Simulation summary

crystal  symmetry  case  experimental value  method  result
Al2PSb  P3m1  -1.5% biaxial strain in the (0001) plane  -  PBEsol  min. optical phonon freq. at Γ (imag. as negative) 61.61 cm-1
hcp scandium  -  under uniaxial strain of -4.5% in the [0001] direction  unstrained Sc (P63/mmc): resistivity = 70.9 μΩ cm (in the basal plane, 295 K, handbook value); unstrained Sc (α, hcp, P63/mmc): resistivity = 28.7 μΩ cm (along c, 298 K)  PBEsol  min. optical phonon freq. at Γ (imag. as negative) 149.7 cm-1; ρ$_{ab}$ (phonon-limited, 300 K) 53.14 μΩ-cm; 300 K lattice-scattering resistivity along c 19.34 μΩ-cm; λ 0.474; electronic mean free path ℓ at room temperature 2.708 nm
fluorite-type strontium chloride  Fm-3m  -  thermal conductivity = 2.3 W/(m K) (300 K)  PET-OMat-S (machine-learned potential)  min. optical phonon freq. at Γ (imag. as negative) 126.8 cm-1; orientation-averaged phonon thermal conductivity at room temperature 1.948 W m-1 K-1; average lattice thermal conductivity of the isotopically pure crystal at room temperature 1.957 W m-1 K-1
AgCuIn$_{3}$  P3m1  -  -  PBEsol  min. optical phonon freq. at Γ (imag. as negative) 61.82 cm-1